Calculated properties

Within r2SCAN, Ti₆AlSn (space group P6̄m2) is found to have a 400–700 nm absorption cross section per volume of a sphere in water in the small-particle limit of 15 μm²/μm³ and a 700–1350 nm absorption cross section per volume of a sphere in water in the small-particle limit of 5.2 μm²/μm³. CaCr₂S₄(100) (space group Pnma) was studied in r2SCAN, where its surface IP equals 4.65 eV. Sc₁₂Ni₆Te (space group Im3̄) was studied in r2SCAN, where its ħω_p (intraband, unscreened) equals 1.86 eV, its lowest plasmon excitation energy equals 13.51 eV, its fraction of incident sunlight absorbed by an opaque specimen equals 46 %, its visible transmittance T_vis at a film thickness of 10 nm equals 24 % and its average interband ε₂ between 800 and 2500 nm equals 37. Within r2SCAN+rVV10, K₂AgYBr₆ (space group P2₁/c) is found to have an E(VB) − E(VB−1) of 0.00 eV. CsLi2BiBr6 (space group R-3) (-0.5% biaxial strain in the (10-10) plane) was studied in r2SCAN, where its lattice parameter c equals 26.17 Å, its density equals 3.740 g/cm³, its average distance from each atom to its closest neighbor equals 2.838 Å, its shortest Br nearest-neighbour distance equals 2.730 Å, its maximum first-shell bond length around bromine equals 2.869 Å and its out-of-plane strain ε⊥ for the (101̄0) orientation equals 0.284 %. Within r2SCAN, Ba3La2(CO3)5F2 (space group C2/m) (at 300 K) is found to have a frequency at 50% cumulative lattice thermal conductivity for 100 nm grains of 42 cm⁻¹ and a frequency at 90% cumulative lattice thermal conductivity for 100 nm grains of 160 cm⁻¹. The aluminum vacancy (V_Al) in Ag₂Al₂SeS₃ (space group C2) was studied in HSE06 (remark: further charges may be stable), where its E(3+/2+) - E_VBM equals 0.08 eV, its E_CBM - E(3+/2+) equals 2.83 eV, its E(2+/+) - E_VBM equals 0.13 eV, its E_CBM - E(2+/+) equals 2.79 eV, its E(+/0) - E_VBM equals 1.13 eV and its E_CBM - E(+/0) equals 1.78 eV. Mg₅VCl₁₂ (space group C2/m) was studied in r2SCAN+U+rVV10, where its a-axis electron effective mass equals 24 m₀. Within r2SCAN, DyNi4As2 (space group P42/mnm) is found to have a mean Bader atomic volume of dysprosium of 15.0 Å³, a mean Bader atomic volume of nickel of 11.8 Å³ and a mean Bader atomic volume of arsenic of 17.1 Å³. Within r2SCAN, ScRhSi (space group Pnma) (remark: without LO-TO splitting) is found to have a highest optical phonon frequency at Γ of 384 cm⁻¹. Within r2SCAN, La₄PdIn (space group C2/c) is found to have an occupation n_5d per La atom of 2.2, a band center ε_5d − EF of occupied La states of -1.26 eV, an occupation n_4f per La atom of 0.1, a band center ε_4f − EF of occupied La states of -1.14 eV, an occupation n_4d per Pd atom of 9.2 and a band center ε_4d − EF of occupied Pd states of -3.47 eV. C7H14INaO6 (space group C2221) was studied in r2SCAN+rVV10, where its average volume per atom equals 10.2 A^3/atom. Interstitial hydrogen (Hᵢ) in RbDyO₂ (space group R3̄m) was studied in DD-RSH-CAM (remark: 4f levels left out), where its E(+/-) - E_VBM equals 4.85 eV and its E_CBM - E(+/-) equals 1.85 eV. Within HSE06, with the vacuum from r2SCAN+rVV10, AgBiMo₂O₈(110) (space group C2/m) is found to have a surface ionization energy (HSE06) of 7.15 eV and a HSE06 electron affinity of the most stable surface of 4.06 eV. Within r2SCAN, brucite Mg(OH)2 (space group P-3m1) is found to have a ΔEf of -1.87 eV/atom. When Mg(OH)2 (P-3m1) is measured, the formation enthalpy is -924.3 kJ/mol, or -1.916 eV per atom (at 298 K). Within HSE06, a random substitutional alloy of Ca₀.₂₆₇Mg₀.₇₃₃CN₂ (space group R3̄m) is found to have a calculated Eg of 5.15 eV. Within MS2, BaAg2 (space group P6/mmm) is found to have a power reflection coefficient at 589 nm of 61.75 %, an index of refraction at 589 nm of 1.602, an absorption index k at 589 nm of 3.159, an index of refraction at 193 nm of 0.951 and an absorption index k at 193 nm of 1.289. Within r2SCAN, MnP-type NiSi (space group Pnma) is found to have a total magnetic moment per atom of 0.00 μB per atom. Within r2SCAN, FeRuRhGa (space group F-43m) is found to have a reflectance at 450 nm of 63 %, a reflectance at 550 nm of 55 %, a reflectance at 633 nm of 58 % and a reflectance at 650 nm of 58 %. Within r2SCAN, Ga4AlN5 (space group I-4) is found to have a reciprocal of the direction-averaged inverse hole effective mass of 0.457 m₀. Within r2SCAN+rVV10, AuAsSe (space group Pca2₁) is found to have an EFG Vzz (As) of 17.2 ×10²¹ V/m², an As-site field-gradient asymmetry parameter of 0.53, a magnitude of e²qQ/h at the As site of 130 MHz, a max. NQR freq. (As) of 67.8 MHz, an EFG Vzz (Se) of -18.1 ×10²¹ V/m² and a Se-site field-gradient asymmetry parameter of 0.85. Within rVV10, CuCN₂ (space group P2₁/c) is found to have a B0 of 88 GPa. RhIrPt (space group I4mm) was studied in r2SCAN, where its average interband ε₂ between 800 and 2500 nm equals 85. Within HSE06, Rb₂WBr₅Cl (space group Fmm2) is found to have a calculated lowest direct bandgap of 1.19 eV.